Calculated properties

| Crystal | Space group | Case | Theory | Result | lab value |
|---|---|---|---|---|---|
| tetragonal Sr2Rh4GeBi3 | #115 | - | r2SCAN | formation energy per atom -0.50 eV atom⁻¹ | - |
| NaInSe2 | C2 | on the lattice of NaInS2 | MS2 | theoretical band-gap energy 1.80 eV | - |
| NiRhF6 | P312 | - | HSE06 | largest local spin magnetic moment μ_spin 1.796 Bohr magnetons | - |
| tetragonal W2SiP | #99 | - | r2SCAN | L* (CIELAB colour) 75; redness (a*) -2; yellowness (b*) -2; metric chroma C*_ab 3 | - |
| rhombohedral Fe3Ge2 | #166 | - | r2SCAN | second-order elastic constant C11 250 GPa; second-order elastic constant C12 75.4 GPa; second-order elastic constant C13 55.9 GPa; second-order elastic constant C33 238 GPa; second-order elastic constant C44 45.3 GPa; second-order elastic constant C14 -18.0 GPa | - |
| tetragonal La4HfN5 | #79 | (130) slab, outermost layer N, subsurface La4HfN3 | r2SCAN | direction-averaged surface stress (tensile positive) 1.6 N/m | - |
| rhombohedral Sr3PbNiO6 | #167 | - | HSE06 | theoretical minimum direct energy gap 2.23 eV; theoretical E_g (with SOC) 2.20 eV | - |
| orthorhombic MoNi14Pt | #38 | - | r2SCAN | net spin moment μ_S from a spin-orbit calculation 8.81 μB per formula unit | - |
| monoclinic NaCr3V2Se8 | #12 | - | r2SCAN shifted to the HSE06 gap | refractive index at 589 nm at 8° to the c axis 3.04; b-axis refractive index at 589 nm 3.42; refractive index nearly perpendicular to (100) at a wavelength of 589 nm 3.70 | - |
| orthorhombic BaCaPt2Ga4 | #38 | - | r2SCAN | reflectance at 450 nm 45 %; reflectance at 550 nm 52 %; reflectance at 633 nm 58 %; reflectance at 650 nm 59 % | - |
| orthorhombic NbRuAu | #63 | - | r2SCAN | imaginary dielectric function ε_2 (interband only) at 3 eV 27; imaginary dielectric function ε_2 (interband only) at 5 eV 13 | - |
| Pnma PdGe (011) deposited on I4/mmm Pt2Si (101) | - | - | r2SCAN+rVV10 | interface separation energy 2.02 J/m2; minimum distance across the interface d_min 2.52 angstrom; contact potential difference Φ(PdGe) − Φ(Pt2Si) -0.33 eV | - |
| tetragonal AlHf2NbO8 | #119 | -1.6% (001) biaxial strain | HSE06 | average volume per atom 11.7 Å^3/atom | - |
| triclinic C2H6N10O2 | #2 | - | PBEsol+D3 | formation energy per atom -0.33 eV atom⁻¹ | formation enthalpy 425.7 kJ/mol (oxygen bomb combustion calorimetry) |
| Hf2N2Se | P63/mmc | +1.5% biaxial strain in the (0001) plane, other dimensions held | PET-OMat-S (machine-learned potential) | strain energy per atom 8.517 meV/atom; average in-plane stress (tensile positive) 5.843 GPa | - |
| tetragonal Zr2Au2In | #127 | (110) slab, outermost layer half a layer of In, subsurface Zr | r2SCAN | specific surface energy 1.64 J/m2 | - |